DFT results

[r2SCAN+rVV10] Ta2Te3 (C2/m): entropy of lattice vibrations at 50 K = 28.0 J/(mol K), entropy of lattice vibrations at 100 K = 79.0 J/(mol K), entropy of lattice vibrations at 200 K = 153.0 J/(mol K), entropy of lattice vibrations at 298 K = 200.0 J/(mol K), entropy of lattice vibrations at 600 K = 285.5 J/(mol K), entropy of lattice vibrations at 1000 K = 349.0 J/(mol K)
[r2SCAN+rVV10] K2HI (Pnma): heat capacity Cv at 50 K = 46.0 J/(mol K), heat capacity Cv at 100 K = 65.2 J/(mol K), heat capacity Cv at 200 K = 78.0 J/(mol K), heat capacity Cv at 298 K = 86.0 J/(mol K), heat capacity Cv at 600 K = 95.2 J/(mol K), heat capacity Cv at 1000 K = 98.0 J/(mol K)
[DFT-r2SCAN] IrCs2F6 (P-3m1): heat capacity Cv at 50 K = 78.3 J/(mol K), heat capacity Cv at 100 K = 127.8 J/(mol K), heat capacity Cv at 200 K = 177.3 J/(mol K), heat capacity Cv at 298 K = 198.0 J/(mol K), heat capacity Cv at 600 K = 216.9 J/(mol K), heat capacity Cv at 1000 K = 221.4 J/(mol K)
[PBEsol+DMFT] Co4Rh (I4/m): γ = 66.30 mJ/(mol K²)
[DFT-r2SCAN] Ag3Al (Imm2): E_hull = 25 meV/atom, E_coh = 3.09 eV/atom, density of states at the Fermi level = 0.26 per eV per atom, band-structure Sommerfeld coefficient γ_band = 2.44 mJ/(mol K²), volumetric mass density = 8.73 g/cm3; vs expt.: Ag3Al (Mn type (cP20), P4332): density 8.7 g/cm³
[DFT-r2SCAN] W14VNb (Cmmm): E_hull = 10 meV/atom, E_coh = 7.70 eV/atom, density of states at the Fermi level = 0.37 per eV per atom, band-structure Sommerfeld coefficient γ_band = 13.9 mJ/(mol K²), volumetric mass density = 17.79 g/cm3, ΔHf (incl. SOC) = -0.034 eV/atom
[PET-OMAD-S (machine-learned potential)] hexagonal close-packed Os: mean linear thermal expansivity at 300 K = 4.017 ×10⁻⁶ K⁻¹, average Grüneisen parameter at 300 K = 1.642, isobaric heat capacity Cp at T = 300 K = 23.68 J/(mol K), entropy at 298.15 K = 31.18 J/(mol K); vs expt.: linear thermal expansion coefficient 4.7 10⁻⁶/K (at 273 or 293 K), Grüneisen parameter 2.1 (295 K, Grüneisen's first rule), heat capacity 5.95 cal/(mol K) (hcp), standard entropy 32.6 J/(mol K) (298.15 K)
[DFT-r2SCAN] Ni6HfSc5 (Immm): E_hull = 9 meV/atom, E_coh = 5.00 eV/atom, density of states at the Fermi level = 0.73 per eV per atom, band-structure Sommerfeld coefficient γ_band = 20.5 mJ/(mol K²), volumetric mass density = 6.68 g/cm3, ΔHf (incl. SOC) = -0.464 eV/atom